Simulation summary

Ti2MoSi2 [P4/mbm] by r²SCAN → net magnetic moment μ 0.00 μB/atom
YUO4 [R-3m] by r2SCAN+U → net magnetic moment μ 0.00 μB/atom
Eu2IrGa3 [P6_3/mmc] by r²SCAN → net magnetic moment μ 0.00 μB/atom
LiCuIn2Te4 [I-4] by HSEsol → net magnetic moment μ 0.00 μB/atom
HfMn6GaSn5 [P-6m2] by r²SCAN → net magnetic moment μ 0.00 μB/atom
Mg2Cr2S5 [Pmc21] by r2SCAN+rVV10 (remark: the magnetic order is undecided) → net magnetic moment μ 0.67 μB/atom
La6CoBi2 [Amm2] by r2SCAN+rVV10 → net magnetic moment μ 0.14 μB/atom
Mg2CoB2 [Pbam] by r²SCAN → net magnetic moment μ 0.00 μB/atom
Na3CrV2S6 [C2/m] by r²SCAN → net magnetic moment μ 0.58 μB/atom
BaCuMnTe3 [P2_1/m], on the lattice of BaCuMnSe3 by SOGGA → net magnetic moment μ 0.34 μB/atom
6H-B Ba3NiSb2O9 by r2SCAN+D3 (remark: in its own antiferromagnetic order) → net magnetic moment μ 0.00 μB/atom
AuCrSnTe5 [P2_1/m] by r2SCAN+rVV10 → net magnetic moment μ 0.00 μB/atom
kagome Fe3Sn2 by LAK → net magnetic moment μ 1.63 μB/atom; vs experiment: net moment = 1.18 μB/atom (roughly, at 5 K)
Hf2TiO5 [Cmc2_1], at 4 GPa by GGA-PBEsol (remark: doubtful: it relaxed to a cell whose proportions differ from the given one's by over 8%) → net magnetic moment μ 0.09 μB/atom
Tl3Zn2CrF9 [C2/m] by r2SCAN+U → net magnetic moment μ 0.27 μB/atom
Li3Al2CrO6 [C2/m] by r2SCAN+U → net magnetic moment μ 0.00 μB/atom
TiNbAlC [P-3m1] by r²SCAN → net magnetic moment μ 0.00 μB/atom
Fe3CoSi4 [R3] by r²SCAN → net magnetic moment μ 0.40 μB/atom
Ba2CuO2Se [P4/mmm] by r²SCAN → net magnetic moment μ 0.00 μB/atom
La2Ni2O3N [Fmmm] by r2SCAN+rVV10 → net magnetic moment μ 0.17 μB/atom
Sr2CuFeO3Se [P4/nmm] by HSE → net magnetic moment μ 0.62 μB/atom
BaSr2Cu3O6 [P4/mmm] by r2SCAN+U → net magnetic moment μ 0.03 μB/atom
LuAl3O6 [C2/c] by r²SCAN → net magnetic moment μ 0.00 μB/atom
Hf3Mn3Ru4Ir2 [P4/mmm] by r²SCAN → net magnetic moment μ 0.98 μB/atom